Computed values

| Formula | Space group | Case | Functional | Result | experiment |
|---|---|---|---|---|---|
| Na2AgBiO4 | P2_1/m | - | DFT (r2SCAN) | calculated density 6.26 g cm⁻³; signed distance to the hull of all other phases (positive above) 25 meV atom⁻¹; E_coh 3.51 eV per atom | - |
| SrAgGe | P-6m2 | - | DFT (r2SCAN) | volume 24.9 A^3/atom | - |
| ordered Sc0.5In0.5N | R3m | at 10 GPa | DFT (PBEsol) | ΔV/V0 -6.023 % | - |
| W4FeCoB4 | P4/mnc | - | DFT (r2SCAN) | largest atomic magnetic moment 2.29 μ_B; magnetic polarization J 0.00 T; modulus of the electron spin polarization P(EF) 0.0 %; energy advantage of parallel spin alignment over the best alternative arrangement -35 meV per magnetic atom | - |
| YScGaN3 | P3m1 | - | DFT (PBEsol) | mh* (harmonic average over directions) 0.640 m_e; shear modulus (VRH average) 81.34 GPa; Young's modulus E in the Hill approximation 214.3 GPa; elastic stiffness c11 348.5 GPa; elastic stiffness c12 140.2 GPa | - |
| CuAu-ordered Ga0.5Al0.5As | P-4m2 | +1.2% biaxial strain in the (110) plane | PET-MAD-S 1.6 (machine-learned potential) | volume 23.2 A^3/atom | - |
| Hf2InB2 | P-6m2 | - | DFT (r2SCAN) | hyperbolic window width ΔE 0.00 eV; chroma in the L*a*b* color space 1; lightness L* 73; color coordinate a* 1; b* 0.00; minimum principal-axis plasma energy ħω_p,min 2.24 eV | - |
| AgScSe2 | I4_1md | - | r2SCAN+rVV10 | volume 21.9 A^3/atom | - |
| yellow thallium(I) iodide | - | 2D slab, 4 layers | rev-vdW-DF2 | cleavage energy Ecl 0.33 J/m^2 | - |
| Cs4Rb2Np2O9 | Cmmm | - | DFT (r2SCAN) | volume 22.2 A^3/atom | - |
| BaNi2As2(111) | P4/mmm | - | DFT (r2SCAN) | surface energy γ 0.68 J/m^2 | - |
| LiMoP2O7 | C2 | - | r2SCAN+U | volume 11.3 A^3/atom | LiMoP2O7 (P21): volume 12.40 Å³/atom (diffraction) |
| Mg3MnC | P3m1 | - | DFT (r2SCAN) | largest atomic magnetic moment 2.26 μ_B; magnetic polarization J 0.00 T; modulus of the electron spin polarization P(EF) 0.0 %; energy advantage of parallel spin alignment over the best alternative arrangement -11.6 meV per magnetic atom | - |
| TlV2NSe2 | P4/mmm | - | DFT (r2SCAN) | volume 19.3 A^3/atom | - |
| Sc3CoPd2Al3 | P-62m | - | DFT (r2SCAN) | calculated density 5.34 g cm⁻³; E_coh 4.71 eV per atom; density of states at the Fermi level 0.69 per eV per atom | - |
| SmZn4 | I4/mmm | - | DFT (PBE) | calculated density 7.30 g cm⁻³; signed distance to the hull of all other phases (positive above) 8 meV atom⁻¹; density of states at the Fermi level 0.65 per eV per atom | - |